Within r²SCAN + SOC, n-type conduction in Al4GeS7 in Pmn21 is found to have a S (900 K, doping 1e+18 cm⁻³) of -741 uV/K, a S (900 K, doping 1e+19 cm⁻³) of -543 uV/K, a S (900 K, doping 1e+20 cm⁻³) of -345 uV/K and a S (900 K, doping 1e+21 cm⁻³) of -156 uV/K.

VTe4 in P4/mcc was studied in PBEsol, where its cell volume per atom equals 27.1 A^3/atom.

Li on Si's site in alpha-Si3N4 in P31c (site 6c at 0.08 0.51 0) was studied in r²SCAN with HSE06 band edges, where its ε(3+/2+) − E_v equals 0.08 eV, its E_c − ε(3+/2+) equals 6.05 eV, its ε(0/−) − E_v equals 1.14 eV, its E_c − ε(0/−) equals 4.99 eV, its ε(2−/3−) − E_v equals 2.88 eV and its E_c − ε(2−/3−) equals 3.25 eV.

Hg3BeS4 in I-42m was studied in HSE06, where its calculated bandgap energy equals 1.38 eV.

Within r2SCAN, AgAuSe4 in P2/c is found to have an EFG V_zz (Ag) of -6.55 ×10²¹ V/m² and an Ag-site field-gradient asymmetry parameter of 0.27.

Tm(HCO2)3 in R3m was studied in r2SCAN (remark: signs depend on the cell's orientation), where its piezoelectric charge coefficient d15 equals -4.7 pC/N, its piezoelectric charge coefficient d22 equals 3.5 pC/N, its piezoelectric charge coefficient d31 equals 0.5 pC/N and its piezoelectric charge coefficient d33 equals -2.6 pC/N.

Within PBEsol, UPt in Cmcm (+3.6% biaxial strain in the (001) plane) (remark: doubtful: a label or description may not fit the structure that was computed) is found to have a lattice parameter a of 4.589 Å, a b-axis lattice constant of 9.516 Å, a cell parameter along the c axis of 3.761 Å, a ρ of 17.52 g/cm^3, a mean nearest-neighbour distance of 2.687 Å and a shortest U–neighbor distance in the first coordination shell of 2.687 Å. In experiments on UPt (Cmcm), a = 3.703, b = 10.792, c = 4.391 Å (diffraction, on the paper's own axes).

NaTl3(SeO3)2 in P-3m1 was studied in r2SCAN, where its E_g (r2SCAN, no SOC) equals 3.40 eV.